r2SCAN run on Fe4 La1 Si4 (#87) finished: d(log moment)/d(log volume) = 1.53, bulk modulus = 116 GPa
r2SCAN run on Cr1 P2 W1 (#26) finished: d(log moment)/d(log volume) = 3.49, bulk modulus = 147 GPa
r2SCAN+U run on Fe4 O5 (#63) finished: d(log moment)/d(log volume) = 0.07, bulk modulus = 187 GPa [observed: bulk modulus = 201 GPa (high-pressure Fe4 O5, powder, 300 K, synchrotron XRD in diamond-anvil cell)]
r2SCAN run on C1 La2 Sb2 Sc2 (#139) finished: d(log moment)/d(log volume) = 2.76, bulk modulus = 73.9 GPa
r2SCAN run on Co1 In8 La2 (#123) finished: d(log moment)/d(log volume) = 5.37, bulk modulus = 58.8 GPa
r2SCAN run on Au1 Ca2 Co1 N1 (#123) finished: d(log moment)/d(log volume) = 1.02, bulk modulus = 79.2 GPa
r2SCAN run on La1 Si1 (#63) finished: d(log moment)/d(log volume) = 7.28, bulk modulus = 65.0 GPa
r2SCAN run on C1 P1 Y3 (#63) finished: d(log moment)/d(log volume) = 0.18, bulk modulus = 89.3 GPa
r2SCAN run on Co1 Cu1 Ir1 Ta1 (#216) finished: d(log moment)/d(log volume) = 2.34, bulk modulus = 232 GPa
r2SCAN run on Ag1 Pt2 V1 (#123) finished: d(log moment)/d(log volume) = 2.95, bulk modulus = 177 GPa
r2SCAN run on Mn5 V4 Zn1 (#123) finished: d(log moment)/d(log volume) = 1.29, bulk modulus = 95.1 GPa
r2SCAN+rVV10 run on GdSb2 (Cmce) finished: d(log moment)/d(log volume) = 0.03, bulk modulus = 62.7 GPa
r2SCAN run on Al3 Fe4 Ti1 (#123) finished: d(log moment)/d(log volume) = 3.55, bulk modulus = 145 GPa
r2SCAN run on Co1 Pt7 (#225) finished: d(log moment)/d(log volume) = 1.26, bulk modulus = 257 GPa
r2SCAN run on Bi2 Cr1 Ti6 (#189) finished: d(log moment)/d(log volume) = 3.56, bulk modulus = 93.5 GPa
r2SCAN run on Ce2 In8 Pd1 (#123) finished: d(log moment)/d(log volume) = 0.65, bulk modulus = 62.6 GPa
r2SCAN run on La5Ge2Bi (I4/mcm) finished: d(log moment)/d(log volume) = 1.20, bulk modulus = 47.2 GPa
r2SCAN run on Ag1 Ti5 Zn4 (#123) finished: d(log moment)/d(log volume) = 0.93, bulk modulus = 116 GPa
r2SCAN run on Al9 Fe2 Sr1 (#191) finished: d(log moment)/d(log volume) = 3.12, bulk modulus = 81.0 GPa
r2SCAN run on Sn4 Ti7 (#166) finished: d(log moment)/d(log volume) = 3.30, bulk modulus = 103 GPa
r2SCAN run on LaYMg2Ni8 (R3m) finished: d(log moment)/d(log volume) = 3.85, bulk modulus = 124 GPa
r2SCAN run on Fe7 Mn1 (#139) finished: d(log moment)/d(log volume) = 0.46, bulk modulus = 165 GPa
r2SCAN run on Ca1 Mg2 Y2 (#63) finished: d(log moment)/d(log volume) = 0.33, bulk modulus = 35.5 GPa
r2SCAN run on MgTaCoRu (F-43m) finished: d(log moment)/d(log volume) = 8.86, bulk modulus = 177 GPa